DFT results

Q: What does PET-OMAD-S (machine-learned potential) give for hexagonal Hf$_3$MoN$_4$ (space group P$\bar{6}$m2)?
A: The lowest optical phonon at the zone centre (negative if imaginary) is 84.77 cm⁻¹.

Q: What does a learned potential, which relaxed it where DFT didn't give for cubic Ba$_3$Zn$_3$Sb$_4$ (space group I$\bar{4}$3d)?
A: The volume, as a learned potential alone relaxes it is 28.20 Å³ per atom, the formation energy, as a learned potential alone relaxes it is -0.766 eV per atom and the energy above rivals, as a learned potential alone relaxes it is 97 meV per atom.

Task: estimate the EAM (force field) result for monoclinic PtCuAl$_2$ (space group P2/m) (remark: doubtful: it relaxed to a cell whose proportions differ from the given one's by over 8%).
Answer: lowest optical phonon at the zone centre (negative if imaginary) 97.08 cm⁻¹

Q: What does r2SCAN meta-GGA give for tetragonal Mn$_2$Al$_3$Si$_2$ (space group I4/mmm)?
A: The density is 4.71 g/cm³, the cohesive energy is 3.97 eV/atom and the states at Fermi level is 0.326 per eV per atom.

Q: What does r2SCAN meta-GGA give for hexagonal NaInO$_2$ (space group P6$_3$/mmc) (at the lattice parameters of CuInO$_2$)?
A: The mean electron mass is 0.29 electron masses.

Task: estimate the r2SCAN+rVV10 result for VNCl (space group Pmmn) (remark: the magnetic order is undecided).
Answer: largest atomic moment 0.87 μB, magnetisation 0.24 T, size of the spin polarisation at Fermi level 75 % and lead of parallel spins over the best other order 0.5 meV per magnetic atom

Task: estimate the DFT (PBEsol) result for Cu3Au-type HfIr$_3$ ((001) in-plane biaxial strain of -1.2%).
Answer: lowest optical phonon at the zone centre (negative if imaginary) 136.3 cm⁻¹, resistivity from phonons at 300 K (in the basal plane) 9.791 μΩ cm, resistivity from phonons at 300 K (along c) 9.828 μΩ cm, electron-phonon coupling constant λ 0.346 and electrons' mean free path at 300 K 10.38 nm

Q: What does r2SCAN meta-GGA give for LaTe2 (space group P21/c)?
A: The theoretical band gap is 0.00 eV.

Q: What does r2SCAN meta-GGA give for monoclinic Cu$_4$Au$_2$O$_7$ (space group C2)?
A: The volume is 12.3 Å³ per atom.

Q: What does r2SCAN+U give for tetragonal KMnVO$_4$ (space group I$\bar{4}$)?
A: The energy of formation is -2.31 eV per atom.

Q: What does DFT-LDA give for the rock-salt NaCl(001) surface (thickness t = 8.4 Å)?
A: The surface electron affinity is 1.33 eV.
Experiment gives NaCl (Fm-3m) a surface electron affinity of 0.8 eV (published photoelectric threshold minus luminescence-excitation gap).

Q: What does the Wannier-Mott model (on r2SCAN's masses and permittivity) give for trigonal LiSiS (space group P$\bar{3}$m1)?
A: The radius of the exciton by the Wannier-Mott model is 24.7 Å and the binding energy of the exciton by the Wannier-Mott model is 0.045 eV.

Task: estimate the r2SCAN+D4 result for orthorhombic Al$_2$O$_3$ (space group Fdd2).
Answer: volume 11.3 Å³ per atom
Measurements on Al2O3 (R-3c) find a volume of 8.48 Å³/atom (diffraction).

Q: What does revPBE give for A15 Nb$_3$Sb?
A: The theoretical band gap is 0.00 eV.
In experiments on it, the band gap is 0 eV (a metal, no gap).

Task: estimate the r2SCAN meta-GGA result for orthorhombic ordered KZnSb$_{0.5}$P$_{0.5}$ (space group Pmm2).
Answer: energy of formation -0.53 eV per atom

Task: estimate the HSE06 hybrid DFT result for cubic Cs$_2$Sr$_2$W$_3$O$_{12}$ (space group P2$_1$3).
Answer: theoretical band gap 6.12 eV